Computed values

Calculations on the (110) surface plane of SrY4In5 in P4/mmm, #123 (10.6 Å thin film) with WC yield an electronic density of states near the Fermi level (within about 0.2 eV) of 0.732 states/eV per atom.

Calculations on the Sb 3d5/2 XPS peak of tetradymite-type Sb2Te2Se with HSE06 hybrid DFT yield an electron binding energy with the valence band edge Ev taken as zero of 526.19 eV.

With r2SCAN meta-GGA, we obtain for VPt3 in Pm-3m a bulk modulus B of 251 GPa.

Calculations on Ba2BiIrO6 in R-3, #148 with r2SCAN meta-GGA yield a theoretical density of 8.39 g/cm3, a decomposition energy ΔEd (compound minus competing phases) of 20 meV/atom and an E_coh per atom of 4.96 eV/atom.

With r2SCAN meta-GGA, we obtain for Hf2ReMn3 in P6_3/mmc, #194 an elastic shear modulus of 86 GPa and a modulus of elasticity of 215 GPa.

Calculations on Ca2(O2)Cl2 in C2/m, #12 with HSE06 hybrid DFT yield a calculated band gap of the monolayer of 5.07 eV.

With r2SCAN+U, we obtain for Li3MnO4 in Pmn2_1, #31 (at 300 kelvin) a Λ_median of heat-carrying phonons of 45 nm, a median group velocity of heat-carrying phonons of 3.3 km s⁻¹ and a median lifetime of heat-carrying phonons of 13 ps.

With r2SCAN+rVV10, we obtain for wurtzite-stannite Cu2MgSiS4(110)/cubic KHgF3(100) a W_sep of 1.21 J/m², a minimum interfacial distance of 1.85 Å and an interface dipole potential of 0.06 eV.

Calculations on Cd2GeO4 in I-42m, #121 with AM05 yield an atomic volume of 16.3 Å^3/atom. In the lab, Cd2GeO4 (Pnma) shows a volume of 13.54 Å³/atom (diffraction).

Calculations on Sc5Ni4Ag in P4/mmm, #123 with r2SCAN meta-GGA yield a minimum Sc–Ni interatomic distance of 2.71 Å and a minimum Sc–Ag interatomic distance of 2.97 Å.

Calculations on the (011) surface plane of CuCdGaS3 in C222_1, #20 with r2SCAN+rVV10 yield a surface formation energy of 0.64 J/m².

Calculations on Gd(SeO4)Cl in C2/m, #12 with r2SCAN shifted to the HSE06 gap yield a long-wavelength refractive index of 1.80, a high-frequency dielectric constant of 3.25, a real refractive index (589 nm) of 1.83, a zero-frequency electronic birefringence Δn(0) of 0.115, a birefringence Δn at 589 nm of 0.125 and a constringence of 43.

Calculations on Sr3CaMg2 in P4/mmm, #123 with r2SCAN meta-GGA yield a Ca-site Vzz of 0.06 ×10²¹ V/m², a (Vxx − Vyy)/Vzz at the Ca site of 0.00, an unsigned quadrupole coupling constant (QCC) of Ca of 0.055 MHz, a position of the highest-frequency peak in the calcium NQR spectrum of 0.012 MHz, a Mg-site Vzz of 0.04 ×10²¹ V/m² and a (Vxx − Vyy)/Vzz at the Mg site of 0.00.

With MACE-MPA-0 (machine-learned potential), we obtain for Zn3V2O8 in P-1, #2 a minimum optical phonon frequency ω_min at the Γ point (imaginary modes negative) of 69.63 cm⁻¹.

Calculations on C_i in Ni18Ge7Si2 in P-6m2, #187 with r2SCAN meta-GGA yield a binding energy for single-C insertion of -2.89 eV, a lattice volume expansion due to a single carbon interstitial of 7.0 Å³ and a change in total magnetic moment of the cell on adding one C atom of 0.00 μ_B.

With r2SCAN meta-GGA, we obtain for K6O(PO4)Cl in F-43m, #216 a chlorine 3p occupation number per atom of 5.8 and an occupied Cl 3p band centre relative to the VBM of -3.18 eV.